ZrC (fcc, Fm-3m, Z = 4, pyrolytic deposit) | experimental | unit-cell volume 102.5 Å³
NbB2 (C32, P6/mmm, 3 atoms per cell) | experimental | unit-cell volume 27.55 Å³
CaNb2O6 (Pbcn, 36 atoms per cell, diffraction) | experimental | unit-cell volume 446.8 Å³
LaCuO3 (R-3c, hexagonal axes, 30 atoms per cell, diffraction) | experimental | unit-cell volume 346.2 Å³
AmO2F2 (R-3m, hexagonal axes, Z = 3, X-ray diffraction) | experimental | unit-cell volume 234.8 Å³
HgTi3 (A15, Pm-3n, 8 atoms per cell, gamma phase, 540-760 C) | experimental | unit-cell volume 139.7 Å³
CoB2W2 (Immm, 10 atoms per cell, diffraction) | experimental | unit-cell volume 102.6 Å³
Ag5SbS4 (Cmc21, Z = 4, diffraction) | experimental | unit-cell volume 842.4 Å³
HoVO3 (Pnma, 20 atoms per cell, diffraction) | experimental | unit-cell volume 227 Å³
DyGa2 (P6/mmm, 3 atoms per cell, diffraction) | experimental | unit-cell volume 62.09 Å³
H9C4N (P21/c, Z = 4, 170 K, diffraction) | experimental | unit-cell volume 453.4 Å³
Cs2NaAs7 (P21/c, 40 atoms per cell, 200 K, diffraction) | experimental | unit-cell volume 1304 Å³
MnSb2H8S4N4 (C2/c, 76 atoms per cell, 293 K, diffraction) | experimental | unit-cell volume 1015 Å³
Li2FeCuC6N6 (Fm-3m, 64 atoms per cell, diffraction) | experimental | unit-cell volume 988 Å³
Gd3Ga5O12 (garnet, Ia-3d, Z = 8, high-purity stoichiometric) | experimental | unit-cell volume 1896 Å³
SrTm2O4 (Pnma, Z = 4, diffraction) | experimental | unit-cell volume 399.4 Å³
KEuGeS4 (P21, Z = 2, 167 K, diffraction) | experimental | unit-cell volume 354.6 Å³
Gd2InGe2 (P4/mbm, Z = 2, 120 K, diffraction) | experimental | unit-cell volume 227.8 Å³
Cs4Ti3S14 (C2/c, Z = 4, 153 K, diffraction) | experimental | unit-cell volume 2246 Å³
SmZn5 (P6/mmm, Z = 1, diffraction) | experimental | unit-cell volume 106.1 Å³
V2ZnO4 (spinel structure, Fd-3m, Z = 8) | experimental | unit-cell volume 590.6 Å³
TiPdGe (P-62m, 9 atoms per cell, X-ray diffraction) | experimental | unit-cell volume 139.7 Å³
CeO2 (fluorite, Fm-3m, 12 atoms per cell) | experimental | unit-cell volume 159.2 Å³
Y3Ni4B4C3 (I4/mmm, 28 atoms per cell, diffraction) | experimental | unit-cell volume 324.6 Å³
LuCo2 (Fd-3m, Z = 8, diffraction) | experimental | unit-cell volume 361.4 Å³
Gd2CuO4 (I4/mmm, Z = 2, diffraction) | experimental | unit-cell volume 178.6 Å³
ZnH8C2Br2N2 (Ima2, 120 atoms per cell, 293 K, diffraction) | experimental | unit-cell volume 1393 Å³
LiCoHSO5 (P21/c, 36 atoms per cell, diffraction) | experimental | unit-cell volume 358.6 Å³
V (cubic, Im-3m, 2 atoms per cell) | experimental | unit-cell volume 27.54 Å³
Tb(OH)3 (P63/m, Z = 2) | experimental | unit-cell volume 124.4 Å³
Th (fcc, Fm-3m, 4 atoms per cell) | experimental | unit-cell volume 128.8 Å³
Mg2Sn (antifluorite, Fm-3m, 12 atoms per cell, 298 K) | experimental | unit-cell volume 309.6 Å³